Calculations on scheelite-type NaYMo2O8 (I-4, no. 82) with an optimally tuned hybrid (PBE-based) yield a tuned short-range Fock exchange fraction α of 21.6 % and a Wannier spread Ω of the orbital used for tuning of 1.14 Å².
With DFT (r2SCAN), we obtain for Mg2Zr3Au3 (P6_3/mcm, no. 193) a ρλ product along the least favorable axis of 43.4 ×10⁻¹⁶ Ω m².
Calculations on B2S2O9 (C2, no. 5) with r2SCAN+rVV10 and r2SCAN (remark: signs depend on the cell's orientation) yield a piezoelectric coefficient e34 of -0.09 C m⁻² and a piezoelectric coefficient e36 of -0.05 C m⁻².
With r2SCAN+rVV10, we obtain for ordered In0.875Al0.125Sb (F-43m, no. 216) (at a temperature of 600 K) a phonon frequency below which 50% of the heat is carried of 26 cm^-1 and a phonon frequency below which 90% of the heat is carried of 60 cm^-1.
Calculations on electrons in RbLi(NH2)2 (Pnma) with HSE06 + spin-orbit coupling yield a max. power factor/τ (T = 300 K) of 2.8 ×10¹⁰ W/(m K² s), a max. power factor/τ (T = 600 K) of 8.1 ×10¹⁰ W/(m K² s) and a max. power factor/τ (T = 900 K) of 14 ×10¹⁰ W/(m K² s).
Calculations on the (100) surface plane of La3Ac (I4/mmm, no. 139) with DFT (r2SCAN) yield a surface energy of 0.7 J/m^2.
With HISS+SOC, we obtain for ordered InAs0.375Sb0.625 (P-1, no. 2) a mean density of states in a window of roughly ±0.4 eV centred on EF of 0.420 states/eV per atom.
With HSE12s, we obtain for bct Sn (I4/mmm, no. 139) a calculated bandgap of 0.0 eV. Experimentally, Sn (α, Fd-3m) has a band gap of 0.0 eV (0 K).
With DFT (r2SCAN), we obtain for FeCu2Al7 (P4/mnc, no. 128) a Bader partial charge averaged over Fe sites of -5.42 e, a Bader partial charge averaged over Cu sites of -1.79 e and a Bader partial charge averaged over Al sites of 1.28 e.
Calculations on Hf3Co2Si3 (Cmcm, no. 63) with DFT (r2SCAN) (remark: the magnetic order is undecided) yield a highest magnetic moment on any atom of 0.67 μ_B, a magnetization of 0.13 T, an absolute DOS spin polarization at EF of 24 % and a min(E_non-FM) − EFM of 1 meV per magnetic atom.
With DFT (r2SCAN), we obtain for TbCuZn2 (Cmcm) a mean atomic volume of 17 Å³/atom.
Calculations on cubic InP(110) on tetragonal InGaP2(100) [zincblende (110)] with r2SCAN+rVV10 yield a work of separation per unit interface area of 1.83 J/m^2, a shortest cross-interface distance d_min of 2.36 Å and an interface dipole energy of -0.25 eV.
With DFT (r2SCAN), we obtain for Tm2MgGe2 (P4/mbm, no. 127) a mean atomic volume of 21 Å³/atom.
With DFT (r2SCAN), we obtain for Cs2LiH3 (Cmcm, no. 63) a Bader partial charge averaged over Cs sites of 0.76 e, a Bader partial charge averaged over Li sites of 0.87 e and a Bader partial charge averaged over H sites of -0.80 e.
With DFT (r2SCAN), we obtain for La2Rh4Ge3Sb (P-4m2, no. 115) a mean atomic volume of 19 Å³/atom.
With r2SCAN+rVV10, we obtain for C6H18Cr2N12 (R-3, no. 148) (under 1 GPa) a highest spin moment of any atom of 2.689 μ_B.
With r2SCAN+rVV10, we obtain for C8H5F (P2_1/c, no. 14) a Vzz at the F nucleus of 26.9 ×10²¹ V/m² and a F quadrupolar asymmetry parameter ηQ of 0.19.
Calculations on the cubic TaIr3(100)/B3 AlSb(100) interface with r2SCAN+rVV10 with HSE06 band edges (remark: this method failed a lab check: a barrier's change between two metals on one substrate) yield an electron injection barrier of 0.973 eV and a hole injection barrier of 0.581 eV.
With r2SCAN+U, we obtain for PbLaFe2O6 (Imm2, no. 44) a lead 6s density of states at the Fermi energy per eV per lead atom of 0.005, a lead 6p density of states at the Fermi energy per eV per lead atom of 0.001, a lanthanum 5d density of states at the Fermi energy per eV per lanthanum atom of 0.005, a lanthanum 4f density of states at the Fermi energy per eV per lanthanum atom of 0.004, an iron 3d density of states at the Fermi energy per eV per iron atom of 0.12 and an oxygen 2p density of states at the Fermi energy per eV per oxygen atom of 0.13.
With DFT (r2SCAN), we obtain for Ga3B2SbN3As3 (P31m, no. 157) (under 1.5 GPa) a mean density of states in a window of roughly ±0.4 eV centred on EF of 0.200 states/eV per atom.
With r2SCAN with HSE06 band edges, we obtain for beryllium on the boron site in Tb3WO6(BO3) (P6_3, no. 173) (growth conditions giving the lowest defect formation energy) a formation energy at the VBM for charge state +1 of 1.94 eV, a formation energy at the VBM for charge state 0 of 2.21 eV and a formation energy at the VBM for charge state -1 of 3.46 eV.
Calculations on C26H12F2N2O4 (P2_1/c, no. 14) (under 1 GPa) with HSE06+D3 yield a mean atomic volume of 10 Å³/atom. Experiment gives C26H12F2N2O4 (P21/c) at ambient pressure a volume of 10.64 Å³/atom (295 K, diffraction).
With DFT (r2SCAN), we obtain for LaAg3Ti4O12 (Im-3, no. 204) a maximum titanium nuclear quadrupole resonance (NQR) frequency of 2.18 MHz, a Vzz at the O nucleus of 2.91 ×10²¹ V/m², an O quadrupolar asymmetry parameter ηQ of 0.91, a magnitude of the O quadrupole coupling constant of 1.80 MHz and a maximum oxygen nuclear quadrupole resonance (NQR) frequency of 0.483 MHz.
Calculations on the (01-12) surface plane of Pd4Al3Ge (R3, no. 146) with DFT (r2SCAN) yield a surface energy of 1.5 J/m^2.